Calculated properties

Within rVV10, C$_2$N$_2$Se$_3$ (Pnma) is found to have a cell volume per atom of 21.1 Å^3/atom. In experiments on C2N2Se3 (Pnma), the volume is 21.32 Å³/atom (125 K, diffraction).

Within LDA, GaInP$_2$ (P3m1) (superlattice with 1/1 periodicity) is found to have a cell volume per atom of 22.3 Å^3/atom.

HfCa$_2$GeO$_6$ (P2$_1$/c) was studied in HSE06, where its cell volume per atom equals 11.5 Å^3/atom.

Within r2SCAN, tetragonal Tb2PtAl4Si2 (I4/mmm) is found to have a cell volume per atom of 18.8 Å^3/atom.

PtAu$_5$ (P4/mmm) was studied in PBEsol, where its cell volume per atom equals 16.6 Å^3/atom.

Within r2SCAN+rVV10, Nb$_3$TeI$_7$ (P6$_3$mc) is found to have a cell volume per atom of 32.2 Å^3/atom.

Within r2SCAN+rVV10, ZnMg$_3$Br$_8$ (R$\bar{3}$m) is found to have a cell volume per atom of 26.2 Å^3/atom.

WC-type HfS (P-6m2) was studied in LDA, where its cell volume per atom equals 16.3 Å^3/atom.

Within PBEsol, Ti$_2$CSb (P6$_3$/mmc) is found to have a cell volume per atom of 14.5 Å^3/atom.

In3AsS3 (Cm) (-0.75% biaxial strain in the (010) plane) was studied in MACE-MPA-0 (machine-learned potential), where its cell volume per atom equals 28.7 Å^3/atom.

Within HSE06, cubic InN is found to have a cell volume per atom of 15.5 Å^3/atom. When InN (P63mc) is measured, the volume is 15.39 Å³/atom (diffraction).

Within r2SCAN, Nb2RuAu (P4/mmm) is found to have a cell volume per atom of 16.3 Å^3/atom.

SnCrCsF$_6$ (Cm) was studied in r2SCAN+U, where its cell volume per atom equals 18.3 Å^3/atom.

Within HSE06+D3, tetragonal Na3SbS4 (P-421c) is found to have a cell volume per atom of 21.3 Å^3/atom. In experiments on Na3SbS4 (P-421c), the volume is 23.39 Å³/atom (diffraction).

Sc$_2$B (P$\bar{6}$m2) was studied in r2SCAN, where its cell volume per atom equals 17.2 Å^3/atom.

Ni$_2$BaP$_2$ (I4/mmm) (+3.6% biaxial strain parallel to (001)) was studied in HSE06, where its cell volume per atom equals 19.4 Å^3/atom.

Within r2SCAN, Ga$_3$Co (Pnma) is found to have a cell volume per atom of 14.3 Å^3/atom. In the lab, Ga3Co (P42/mnm) shows a volume of 15.33 Å³/atom (diffraction).

Within r2SCAN, RbFeTe2 (C2/c) is found to have a cell volume per atom of 36.5 Å^3/atom.

MoNb$_2$SiGe$_5$ (C2) was studied in r2SCAN, where its cell volume per atom equals 15.5 Å^3/atom.

CuAu (P$\bar{6}$m2) was studied in LAK, where its cell volume per atom equals 16.0 Å^3/atom. In experiments on CuAu (P4/mmm), the volume is 14.39 Å³/atom (diffraction).

Mg3ZnSe3Te (Pm) was studied in PET-OMat-S (machine-learned potential), where its cell volume per atom equals 27.7 Å^3/atom.

Sn$_2$Ag$_3$GeTe$_6$ (C2/m) was studied in r2SCAN+rVV10, where its cell volume per atom equals 26.4 Å^3/atom.

Within rev-vdW-DF2, PtHfS$_4$ (P$\bar{3}$m1) is found to have a cell volume per atom of 20.1 Å^3/atom.

CuIr$_6$Fe (P4/mmm) was studied in PBEsol, where its cell volume per atom equals 13.5 Å^3/atom.

Within PBEsol, CuRuTa$_2$ (Cmmm) is found to have a cell volume per atom of 15.1 Å^3/atom.

CdBH$_5$ (C2/c) was studied in PBEsol, where its cell volume per atom equals 9.7 Å^3/atom.

In$_6$IrCo (Cmmm) was studied in r2SCAN, where its cell volume per atom equals 21.5 Å^3/atom.

Re$_4$V$_3$N$_6$ (P$\bar{6}$m2) was studied in r2SCAN, where its cell volume per atom equals 9.8 Å^3/atom.

SnIn$_2$MgN$_4$ (Pmn2$_1$) was studied in r2SCAN, where its cell volume per atom equals 14.8 Å^3/atom.

PtFe$_3$Hf$_4$ (Pmmm) (AFM, alternating (100) planes) was studied in PBEsol, where its cell volume per atom equals 15.9 Å^3/atom.

Within r2SCAN+rVV10, UInBr$_6$ (C2/m) is found to have a cell volume per atom of 35.9 Å^3/atom.

Within r2SCAN, VTaRbCsN$_4$ (I$\bar{4}$) is found to have a cell volume per atom of 19.1 Å^3/atom.